At the a learned potential, quasi-harmonic to first order, on a structure that the potential relaxed and DFT didn't level, γ-LiFeO2 shows a mean linear thermal expansivity at room temperature calculated with a machine-learned force field (MLFF) of 14.6 ×10⁻⁶ K⁻¹, a Grüneisen parameter γ at room temperature (MLIP) of 1.57, a (∂P/∂T)_V at room temperature from a machine-learned interatomic potential of 5.63 MPa/K, a MLIP-predicted coefficient of thermal expansion α_a at room temperature of 6.5 ×10⁻⁶ K⁻¹, a MLIP-predicted axial thermal expansion coefficient α_b at room temperature of 6.5 ×10⁻⁶ K⁻¹ and a thermal expansion coefficient along the c axis at room temperature from a machine-learned potential of 30.7 ×10⁻⁶ K⁻¹.
At the DFT-PBE level, trigonal AlOF [P-3, no. 147] shows a total magnetic moment per atom of 0.0 Bohr magnetons per atom.
At the DFT-r2SCAN level, rhombohedral intermetallic KPt3Pb4 [R-3m, no. 166] shows a theoretical band gap of 0.0 eV.
At the PET-OMAD-S+D3(BJ) (machine-learned potential) level, an isolated sheet of monoclinic Mo2SeS3 [Cm, no. 8] (2 layers thick) shows a cleavage energy of 0.9 J/m^2.
According to DFT-r2SCAN, trigonal SiN [P-3m1, no. 164] has a total magnetic moment per atom of 0.0 Bohr magnetons per atom.
At the the RPA on formation and cohesion (on PBEsol's orbitals) level, hexagonal yttrium palladium arsenide (YPdAs) [P-62m, no. 189] (remark: from grey As) shows a formation energy from exact exchange plus RPA correlation (EXX+RPA) of -1.29 eV/atom.
According to DFT-PBEsol, cubic CsCdCl3 [Pm-3m, no. 221] (ε_biax = +2% in the (001) plane) has a static k value of 15.
At the DFT-PBEsol level, hexagonal tantalum vanadium nitride (Ta2VN3) [P-6, no. 174] shows a ρλ product along [001] of 33.73 10⁻¹⁶ Ω m², a ν (Hill average) of 0.255, a polycrystalline longitudinal sound velocity of 6.737 km/s, an isotropic aggregate V_S of 3.864 km/s and a Debye temperature (elastic) of 583.7 K.
According to HSE06+D3, rhombohedral Sn2TeBr2 [R-3m, no. 166] has an energy relative to competing phases of 59 meV atom⁻¹.
At the AM05 level, tetragonal Al4AsP3 [P-4m2, no. 115] shows a theoretical band gap of 1.3 eV.
At the GW (G₀W₀@PBE) level, trigonal gallium aluminum phosphide (Ga2AlP3) [P3m1, no. 156] shows a theoretical minimum direct energy gap of 2.670 eV.
At the r²SCAN+U level, tetragonal iron oxide (FeO) [I41/a, no. 88] shows a largest atom-resolved magnetic moment of 3.43 Bohr magnetons. When FeO (Fm-3m) is measured, the ordered moment is 4.03 μB (for Fe, for the composition Fe₀.₉₉O, at 8 K, by neutron diffraction, on a powder).
According to PET-OMAD-S (machine-learned potential), tetragonal zirconium scandium nitride (ZrScN2) [P4/mmm, no. 123] has an isotropic aggregate V_S of 5.306 km/s and a Debye temperature (elastic) of 774.6 K.
At the DFT-r2SCAN level, orthorhombic nickel rhodium silicide (NiRhSi2) [Pmn21, no. 31] shows a ΔH_f of -0.7 eV/atom.
According to anisotropic Eliashberg theory in PBEsol, tetragonal strontium palladium phosphide (SrPd2P2) [I4/mmm, no. 139] has a critical temperature within the anisotropic Migdal–Eliashberg formalism of 0.8 K. Measurements on it find a superconducting temperature of 0.7 K (ThCr2Si2 type).
At the r²SCAN+U level, orthorhombic iron titanium fluoride (FeTiF7) [Imma, no. 74] shows a largest atom-resolved magnetic moment of 4.09 Bohr magnetons, a μ_0M_s of 0.00 T and a lowest energy among non-FM spin configurations, referenced to FM of -46 meV per magnetic atom.
According to r²SCAN+rVV10, monoclinic MnSnO2(OH)2 [Pc, no. 7] has a mean atomic volume of 10 Å^3/atom.
According to DFT-PBEsol, W3Re [P42/mmc] has a ΔH_f of 0.1 eV/atom.
At the DFT-r2SCAN level, NaInSn3 [P2/m] shows a ΔH_f of -0.1 eV/atom.
According to PET-OMAD-S (machine-learned potential), trigonal Hf2TaC2N [P3m1, no. 156] has an elastic constant C44 of 196.2 GPa, a ν (Hill average) of 0.237, a polycrystalline longitudinal sound velocity of 5.908 km/s, an isotropic aggregate V_S of 3.467 km/s and a Debye temperature (elastic) of 506.4 K.
At the DFT-PBEsol level, fluorite CaF2 (remark: without LO-TO splitting) shows an ω_max(Γ) of 319 cm-1. In experiments on CaF2 (Fm-3m), the highest zone-centre phonon is 323 cm⁻¹ (fluorite, single crystal, 300 K, Raman spectroscopy).
At the diffusion Monte Carlo on cohesion (with LDA's fixed nodes, against r²SCAN+rVV10) level, MgSeO3 [Pnma] shows a cohesive energy correction ΔE_coh from diffusion quantum Monte Carlo of -0.27 eV/atom.
At the GW (G₀W₀@PBE) level, wurtzite AlN [P63mc, no. 186] (at a pressure of 5 GPa) shows a theoretical minimum direct energy gap of 5.878 eV. In the lab, AlN (2H, P63mc) at ambient pressure shows a band gap of 6.2 eV (300 K).
According to Boltzmann equation in PET-MAD, on a structure that the potential relaxed and DFT didn't, Ba2ZnAs2 [Ibam] (temperature: 300) has an off-diagonal fraction κ_OD/κ_L at room temperature (phonon Boltzmann transport, MLFF) of 11 %, a four-phonon scattering fraction for heat-carrying phonons at room temperature (BTE, MLIP) of 6 % and a cutoff MFP giving half of the total lattice thermal conductivity at room temperature by the BTE with a machine-learned force field of 12.3 nm.
At the DFT (LDA) level, alpha-Ti [P63/mmc] shows an in-plane ρλ product of 12.41 10⁻¹⁶ Ω m² and a ρλ product along [001] of 9.658 10⁻¹⁶ Ω m².
At the DFT-r2SCAN level, rhombohedral zirconium hydride (Zr6H7) [R3m, no. 160] shows a total magnetic moment per atom of 0.1 Bohr magnetons per atom.
According to a symmetry test for piezoelectricity, γ-MgH2 [Pbcn] has a magnitude of the longitudinal piezoelectric coefficient d_33 along c of 0.0 pC/N, a highest piezoelectric coupling k² for thickness-longitudinal vibration of 0.0 %, a piezoelectric charge coefficient d_33 along the direction of its maximum of 0.0 pC/N, an e_33,max of 0.00 C m⁻², a maximum effective transverse piezoelectric coefficient e31,f of 0.00 C m⁻² and a maximum longitudinal piezoelectric voltage coefficient of 0 mV m/N.
According to Boltzmann equation in PET-MAD, on a structure that the potential relaxed and DFT didn't, orthorhombic zinc chloride (ZnCl2) [Pna21, no. 33] (temperature: 300) has an average κ_L at room temperature (MLIP, BTE) of 0.76 W/(m K), a largest eigenvalue of the κ_l tensor at room temperature (MLIP + BTE) of 0.82 W/(m K), a lattice thermal conductivity along the least conductive direction at room temperature (BTE, machine-learned potential) of 0.68 W/(m K), a ratio of maximum to minimum directional lattice thermal conductivity at room temperature from the Boltzmann transport equation with a machine learning interatomic potential of 1.21, a κ_L,avg (300 K, isotopically pure, BTE, MLIP) of 0.76 W/(m K) and a mean frequency-normalised phonon linewidth at room temperature from MLIP-based Boltzmann transport of 4.0 %.
At the DFT-r2SCAN level, hexagonal sodium tin phosphide (NaSnP) [P63mc, no. 186] shows a total magnetic moment per atom of 0.0 Bohr magnetons per atom.
According to DFT-r2SCAN, tetragonal strontium aluminum ruthenium oxide (Sr2AlRuO6) [I4/mmm, no. 139] has a ρ of 5.81 g/cm³ and an E_coh of 5.66 eV/atom.
According to rev-vdW-DF2, an isolated sheet of tetragonal AgPb4O4Cl [P4/n, no. 85] (2 layers thick) has a cleavage energy of 0.5 J/m^2.
At the PBE+rVV10L level, an isolated sheet of 3R-MoS2 (3 layers thick) shows a cleavage energy of 0.3 J/m^2.